Calculated properties

| compound | symmetry | system | measured | functional | remark | result |
|---|---|---|---|---|---|---|
| VOF2 | P1 | - | - | r²SCAN+U | - | net spin moment 0.00 μB per atom |
| monoclinic Ag2CO3 | - | p-type carriers | - | HSE06+SOC | - | (S²σ/τ)_max at T = 300 K 18 ×10¹⁰ W/(m K² s); (S²σ/τ)_max at T = 600 K 40 ×10¹⁰ W/(m K² s); (S²σ/τ)_max at T = 900 K 58 ×10¹⁰ W/(m K² s) |
| AgCSO3F3 in bilayer form | - | - | - | r²SCAN+rVV10 | this method failed a lab check: normal stiffness | normal stiffness per unit area 39.9 GPa/nm |
| HfTe3(001) on a SrN6(011) substrate | - | - | - | r²SCAN+rVV10 | - | shortest interatomic distance across the interface 3.36 Å; interface dipole -0.17 eV |
| orthorhombic Rb2TeSe2 | Cmc21 | - | - | r²SCAN+rVV10 | - | average electron effective mass 0.53 mₑ |
| tetragonal Mg2CdZnSe4 | I-42m | Li substituting for Zn, growth conditions most conducive to defect formation | - | r²SCAN+rVV10 with HSE06 band edges | - | energy of formation for net charge +1 with the electron chemical potential at the VBM 1.02 eV; energy of formation for net charge 0 with the electron chemical potential at the VBM 1.05 eV; energy of formation for net charge -1 with the electron chemical potential at the VBM 1.66 eV |
| monoclinic K4SiCN4 | C2/m | - | - | GGA-PBEsol | doubtful | harmonic average of the effective mass of holes over crystal directions 3.553 mₑ |
| triclinic C10H18N2O7Zn | P-1 | - | - | r²SCAN+rVV10 | - | C45 0.6 GPa; C46 4.9 GPa; C56 0.9 GPa |
| BaSr2O3 | P-3m1 | O vacancy, site 2d at 1/3 2/3 0.82 | - | HSE | further charges may be stable | (+/2+) defect level above the top of the valence band 2.44 eV; (+/2+) defect level below the bottom of the conduction band 1.72 eV; (0/+) defect level above the top of the valence band 3.96 eV; (0/+) defect level below the bottom of the conduction band 0.20 eV |
| wurtzite InP | - | [11-20] axis strained by -2.4%, remaining dimensions unchanged | - | Vashishta (force field) | - | strain energy 4.917 meV atom⁻¹; uniaxial tensile stress (negative in compression) -2.550 GPa |
| a-Ta0.54Si0.1Te0.36O2.27 | - | - | - | r²SCAN+rVV10 | a learned potential made the glass | harmonic phonon specific heat at 100 K 0.148 J/g·K; harmonic phonon specific heat at 150 K 0.212 J/g·K; harmonic phonon specific heat at 200 K 0.262 J/g·K; harmonic phonon specific heat at 250 K 0.301 J/g·K; harmonic phonon specific heat at 300 K 0.329 J/g·K; harmonic phonon specific heat at 400 K 0.368 J/g·K |
| Cu3GaAl2Se6 | C2 | Ga on Cu's site, site 2a at 0 0 0 | - | HSE | further charges may be stable | (0/2+) defect level above the top of the valence band 1.14 eV; (0/2+) defect level below the bottom of the conduction band 0.77 eV |
| monoclinic BS2 | P21/c | interstitial H atom | - | HSE | - | (−/+) defect level above the top of the valence band 1.31 eV; (−/+) defect level below the bottom of the conduction band 1.96 eV |
| orthorhombic Ba2Bi2O7 | Imma | neutral O vacancy, O-rich environment, lattice site 8h, frac. coords 0 0.09 0.29 | - | r²SCAN | - | formation energy of the unrelaxed defect 1.62 eV; Δμ_tot 0.0 Bohr magnetons |
| trigonal Ru2OF5 | P3121 | - | - | HSE | - | max. abs. magnetic moment per Ru atom (within atomic spheres) 0.80 Bohr magnetons; max. abs. magnetic moment per O atom (within atomic spheres) 0.29 Bohr magnetons |
| trigonal SrCaMg2Sn2 | P-3m1 | - | - | r²SCAN | - | D(E_F) with spin-orbit interaction 0.13 per eV per atom |
| HfMo3N4 | C2/m | -2% uniaxial strain along [001] | - | r²SCAN | - | a-axis length 12.41 Å; b 2.952 Å; lattice constant c 4.907 Å; mass density 10.47 g/cc; mean nearest-neighbour distance 2.168 Å; minimum first-shell coordination distance d_min of Hf 2.213 Å |
| monoclinic PuHCl6 | C2/c | - | - | r²SCAN+rVV10 | - | first-neighbor distance r(H–Cl) 1.55 Å; first-neighbor distance r(Pu–Cl) 2.45 Å |
| monoclinic CaPbSn2S4 | P2/m | - | - | r²SCAN+rVV10 | - | ΔE_hull 76 meV atom⁻¹; atomisation energy per atom 4.04 eV atom⁻¹; mass density 5.17 g/cc; formation energy with SOC -0.941 eV atom⁻¹ |
| Ti5Mn4Ga | P4/mmm | - | - | r²SCAN | - | incompressibility 105 GPa |
| monoclinic Rh3Pt | C2/m | - | - | r²SCAN | - | density of states at the Fermi energy 1.40 per eV per atom |
| orthorhombic Ni6Co3Cu2Al | Immm | - | - | WC | - | net spin moment 0.60 μB per atom |
| K2MgH4 | I4/mmm | - | volume 15.82 Å³/atom (diffraction) | r²SCAN | - | V/N 15.5 Å³ per atom |
| LiSc4AlO8 | F-43m | no spin | - | r²SCAN+U | - | ΔH_f -3.56 eV atom⁻¹ |
| rhombohedral NaCeTeS | R3m | - | - | r²SCAN+rVV10 | - | calculated E_g 0.95 eV |
| tetragonal ThAgPO | P4/nmm | 600 K | - | r²SCAN | These force constants put the top of the spectrum at 499 cm⁻¹, where frozen waves give 563, so the fit is doubtful | κ-weighted median phonon group velocity for transport along the most conductive direction 1.8 km s⁻¹; median heat-carrier lifetime in the most thermally conductive direction 2.3 ps |
| monoclinic Sc4GeSeS2 | P2/m | - | - | r²SCAN | - | CIE 1976 lightness 67; CIELAB red-green coordinate a* -4; b* value 5; chroma (C*_ab) 6 |
| monoclinic BeSnAsP | Cc | 300 K | - | r²SCAN | - | ω at 50% κ_ph accumulation 48 1/cm; ω at 90% κ_ph accumulation 94 1/cm |
| rhombohedral K3Au3Sb2(0001) surface | R-3m | - | - | r²SCAN+rVV10 | may be polar | surface energy per unit area 0.43 J/m² |
| monoclinic YGa7Se20 | Cm | - | - | rev-vdW-DF2 | - | V/N 25.6 Å³ per atom |
| orthorhombic Zr5GaBi2 | Pnma | - | - | r²SCAN+rVV10 | - | ΔH_f -0.55 eV atom⁻¹ |
| monoclinic K2CaNpTe4 | P2/m | 237Np Mössbauer parameters | - | r²SCAN+rVV10 | - | isomeric shift of Np referred to NpAl2 5 mm/s |